1. CGSe (CuGaSe2) (space group Ibam): rev-vdW-DF2 volume per atom 21.8 Å³/atom; vs measured: CuGaSe2 (I-42d): volume = 21.76 Å³/atom (293 K, diffraction)
2. Ca3Ag4Si3 (space group P4/mmm): r2SCAN meta-GGA volume per atom 22.1 Å³/atom
3. Cu5Co6Ga (space group Cmmm): MACE-MPA-0 (machine-learned potential) volume per atom 11.6 Å³/atom
4. Zr2AgSi (space group P-1): r2SCAN meta-GGA volume per atom 19.0 Å³/atom
5. RbLiWO4 (space group I-4): vdW-DF3-opt2 volume per atom 18.3 Å³/atom
6. Ga2As2Se3Te3 (space group P2/m): PET-MAD-S 1.6 (machine-learned potential) volume per atom 26.2 Å³/atom
7. Cs3NaAu4 (space group I-43m): r2SCAN meta-GGA volume per atom 36.9 Å³/atom
8. gadolinium copper oxide (Gd2CuO4) (space group I4/mmm): r2SCAN meta-GGA volume per atom 12.8 Å³/atom; vs measured: volume = 12.85 Å³/atom (diffraction)